| crystal | symmetry | lab value | theory | result |
|---|---|---|---|---|
| Ni2KSe2 | I4/mmm | Sommerfeld coefficient 44 mJ/(mol K²) (with a mass enhanced only at low temperatures, from 2 to 10 K, by heat capacity, on a powder) | PBEsol+DMFT | Sommerfeld constant 19.450 mJ/(mol K²) |
| Sc4Sb3Se | Cmmm | - | DFT-r2SCAN | formation energy relative to the convex hull 15 meV per atom; E_coh 4.58 eV per atom; N(EF) 0.29 per eV per atom; bare electronic specific heat coefficient γ 5.44 mJ/(mol K²); density ρ 5.35 g/cm³; ΔHf (incl. SOC) -1.293 eV per atom |